Calculated properties

DFT (r2SCAN) predicts that LiNb3O8 [No. 14] has a mass density of 4.99 g cm⁻³, an E_hull (compound itself excluded from the hull) of -14 meV atom⁻¹ and a cohesive energy per atom of 6.50 eV/atom.
hybrid DFT (HSE06) predicts that Sc2PbSnO6 [No. 146] (+3% biaxial (0001) strain at constant perpendicular cell length) has a lowest q = 0 optical phonon frequency ν_opt (minus sign if imaginary) of 64.93 cm⁻¹.
DFT (r2SCAN) gives Mn3Se4 [No. 227] (remark: not the ground state; doubtful: two programs disagree under PBEsol) an electronic DOS in a window of about ±0.4 eV centered on the Fermi energy of 0.393 states/eV per atom.
DFT (r2SCAN) gives Ni3PS [No. 11] a plasma energy of 3.48 eV, a root mean square (RMS) electron velocity on the Fermi surface of 2.87 ×10⁵ m/s, a ρλ of 12.4 ×10⁻¹⁶ Ω m², a plasma frequency along the direction where it is lowest of 2.63 eV, a largest principal value of ωp of 4.16 eV and a resistivity scaling figure of merit ρλ for the best axis of 9.21 ×10⁻¹⁶ Ω m².
DFT (r2SCAN) predicts that CaAlSn2 [I4/mmm] has a ρλ along the worst axis of 119 ×10⁻¹⁶ Ω m².
DFT (r2SCAN) gives Y2Be17 [R-3m] a magnetic moment of 0.0 Bohr magnetons per atom.
DFT-PBEsol gives Ba2TeO [No. 123] a maximum zone-centre phonon frequency ω_max of the modelled cell of 168.3 cm⁻¹.
DFT (r2SCAN) gives NaAgSiF6 [No. 149] an average Bader volume of Na of 9.9 Å³, an average Bader volume of Ag of 21.5 Å³, an average Bader volume of Si of 2.3 Å³ and an average Bader volume of F of 14.7 Å³.
r2SCAN + spin-orbit coupling gives n-type carriers in pentahydrite (MgSO4·5H2O) a (S²σ/τ)_max at T = 300 K of 3.0 ×10¹⁰ W/(m K² s), a (S²σ/τ)_max at T = 600 K of 8.5 ×10¹⁰ W/(m K² s) and a (S²σ/τ)_max at T = 900 K of 15 ×10¹⁰ W/(m K² s).
DFT (r2SCAN) gives SrInGe [No. 62] an imaginary part of the interband dielectric function at 3 eV of 19 and an imaginary part of the interband dielectric function at 5 eV of 5.0.
r2SCAN+rVV10 gives NbMo2Se2Te4 [P-6m2] an electronic DOS in a window of about ±0.2 eV centered on the Fermi energy of 0.495 states/eV per atom.
r2SCAN + spin-orbit coupling gives NbV3O10 [No. 115] an intrinsic Seebeck coefficient at 900 K of -284 uV/K.
r2SCAN with HSE06 band edges predicts that the O self-interstitial (O_i) in BaMo3O10 [No. 14] (at the allowed chemical potentials that minimize its formation energy) has a formation energy E_f of the defect with charge +4 for a Fermi level at the top of the valence band of -2.13 eV, a formation energy E_f of the defect with charge +3 for a Fermi level at the top of the valence band of -1.91 eV, a formation energy E_f of the defect with charge +1 for a Fermi level at the top of the valence band of 0.68 eV, a formation energy E_f of the defect with charge 0 for a Fermi level at the top of the valence band of 2.28 eV, a formation energy E_f of the defect with charge -1 for a Fermi level at the top of the valence band of 5.74 eV and a formation energy E_f of the defect with charge -2 for a Fermi level at the top of the valence band of 8.01 eV.
r2SCAN+rVV10 predicts that Pb3S2Cl2 [No. 12] has an electron band mass of 0.55 m_0.
r2SCAN+rVV10 predicts that Cu2AuF8 [No. 2] has a C45 of -4.1 GPa, a C46 of -0.9 GPa and a C56 of -4.6 GPa.
DFT (r2SCAN) gives CuV5O12 [No. 12] a mass density of 4.64 g cm⁻³, an E_hull (compound itself excluded from the hull) of 41 meV atom⁻¹ and a cohesive energy per atom of 5.75 eV/atom.
hybrid DFT (HSE06) predicts that Ru2As3 [No. 12] has a calculated electronic band gap of 0.0 eV.
a hybrid's calculation of manganese's light (HSE06 ΔSCF on r2SCAN+U's structure, scaled to measurement) predicts that trirutile-type MgTa2O6 has a Mn²⁺ photoluminescence (PL) energy of 1.714 eV.
DFT (r2SCAN) predicts that Pb7Br2F12 [No. 174] has an energy separation between the two highest valence bands of 0.00 eV.
r2SCAN+rVV10 gives the (101) SOF2 surface [No. 29] a surface energy per unit area of 0.2 J m-2.
DFT (r2SCAN) gives La2Ni3IrGe4 [No. 115] a minimum Ni–Ge interatomic distance of 2.41 angstrom, a minimum Ir–Ge interatomic distance of 2.48 angstrom and a minimum La–Ni interatomic distance of 3.20 angstrom.
DFT (r2SCAN) predicts that Ca3Ni2Zn2As4 [No. 164] has a magnetic moment of 0.0 Bohr magnetons per atom.
DFT (r2SCAN) gives Au5ZnSn [No. 123] a minimum Au–Zn interatomic distance of 2.61 angstrom, a first-neighbor distance r(Au–Au) of 2.97 angstrom and a minimum Au–Sn interatomic distance of 2.99 angstrom.
PET-MAD-S 1.6 (machine-learned potential) gives ZrTi2Pd3Zn6 [Imm2] an E_form of -0.4 eV/atom.
DFT (r2SCAN) predicts that LiMgCd6 [No. 187] has a n(Cd 4d) per atom summed over filled states of 10 and a DOS-weighted average of E − EF over occupied Cd 4d states of -9.45 eV.
r2SCAN+rVV10 gives AsOF [No. 4] an electron band mass of 1.40 m_0.
r2SCAN+rVV10 gives monoclinic MgV2O6(001) grown on cubic Si(111), lattice match 2 a shortest nearest-neighbor distance across the interface of 1.75 angstrom.
DFT (r2SCAN) predicts that Y3CoGe2 [Pnma] has a local magnetic moment on Co of 1.21 Bohr magnetons.
DFT (r2SCAN) predicts that Ni4Zn3Al6Si [No. 194] has a mass density of 5.53 g cm⁻³, an E_hull (compound itself excluded from the hull) of 84 meV atom⁻¹, a cohesive energy per atom of 3.89 eV/atom and a N(EF) of 0.28 per eV per atom.
DFT (r2SCAN) gives VMoFe2 [P4/mmm] a DOS at EF of 0.63 per eV per atom.
DFT (r2SCAN) predicts that Rb2ZrSi2O7 [No. 11] has an atomic volume of 15 Å^3/atom.
DFT (r2SCAN) gives RbHg2 [No. 74] a D(EF) with spin-orbit interaction of 0.56 per eV per atom.